Calculated properties

rhombohedral F3Fe in R-3c / CHGNet 0.3.0 (machine-learned potential) (remark: not the ground state) / atomic volume: 13.5 Å3/atom [experimental value: volume = 12.98 Å³/atom (diffraction)]
As4Be2SiSn in I-4, +0.8% biaxial strain in the (110) plane / HISS / atomic volume: 20.5 Å3/atom